Computed values

rhombohedral Zn2Sc2O5 [R3m, #160] by r2SCAN → modulus of rigidity 55.6 GPa, E 150 GPa, Poisson's ratio (μ) 0.35, crystal density 4.55 g/cm^3, bulk modulus 160 GPa, universal elastic anisotropy (AU) 0.38
orthorhombic La5Ni6In11 [Cmmm, #65] by r2SCAN → modulus of rigidity 41 GPa, E 105 GPa
wurtzite ZnO [P63mc] by r2SCAN → modulus of rigidity 42 GPa, E 115 GPa [experiment: shear modulus 45.5 GPa (298 K, isotropic average from single-crystal elastic constants), Young's modulus 123 GPa]
orthorhombic ScMgZn6 [Amm2, #38] by r2SCAN → modulus of rigidity 25.6 GPa, E 69.2 GPa, Poisson's ratio (μ) 0.35, crystal density 5.99 g/cm^3, bulk modulus 78.6 GPa, universal elastic anisotropy (AU) 12
kagome Fe3Sn2 [R-3m, #166] by r2SCAN → modulus of rigidity 42 GPa, E 108 GPa
cubic barium fluoride by r2SCAN+rVV10 → modulus of rigidity 26 GPa, E 68 GPa [experiment: shear modulus 25.5 GPa (298 K, ultrasonic pulse superposition), Young's modulus 65.6 GPa]
MAX-phase niobium germanium carbide by r2SCAN → modulus of rigidity 108 GPa, E 276 GPa, Poisson's ratio (μ) 0.28, crystal density 7.82 g/cm^3, bulk modulus 206 GPa, universal elastic anisotropy (AU) 0.88 [experiment: density 7.7 g/cm³ (theoretical density from lattice parameters)]
tetragonal NaGaTe2 [I4/mcm, #140] by r2SCAN+rVV10 → modulus of rigidity 11 GPa, E 28 GPa
Mn3Rh2Se8 [C2/m] by r2SCAN → modulus of rigidity 24.5 GPa, E 62.2 GPa, Poisson's ratio (μ) 0.27, crystal density 5.89 g/cm^3, bulk modulus 39.8 GPa, universal elastic anisotropy (AU) 1.6
Sc3Zr [P21/m] by r2SCAN → modulus of rigidity 38.9 GPa, E 97.2 GPa, Poisson's ratio (μ) 0.25, crystal density 3.83 g/cm^3, bulk modulus 64.1 GPa, universal elastic anisotropy (AU) 0.04
cubic SrCu4Au3O12 [Im-3, #204] by r2SCAN → modulus of rigidity 84.0 GPa, E 219 GPa, Poisson's ratio (μ) 0.30, crystal density 8.87 g/cm^3, bulk modulus 183 GPa, universal elastic anisotropy (AU) 0.05
tetragonal CsCa3O [P4/nmm, #129] by r2SCAN → modulus of rigidity 4 GPa, E 11 GPa
tetragonal Mg4HfAg5 [P4/mmm, #123] by r2SCAN → modulus of rigidity 31.3 GPa, E 82.9 GPa, Poisson's ratio (μ) 0.32, crystal density 7.40 g/cm^3, bulk modulus 78.6 GPa, universal elastic anisotropy (AU) 3.2
CrCuAl2 [P4/mmm] by r2SCAN → modulus of rigidity 60.1 GPa, E 152 GPa, Poisson's ratio (μ) 0.26, crystal density 5.19 g/cm^3, bulk modulus 106 GPa, universal elastic anisotropy (AU) 3.2
orthorhombic La3Sb2S [Fddd, #70] by r2SCAN+rVV10 → modulus of rigidity 36 GPa, E 92 GPa
orthorhombic BaCaAgAu [Amm2, #38] by r2SCAN → modulus of rigidity 14.7 GPa, E 38.4 GPa, Poisson's ratio (μ) 0.31, crystal density 6.56 g/cm^3, bulk modulus 33.6 GPa, universal elastic anisotropy (AU) 0.25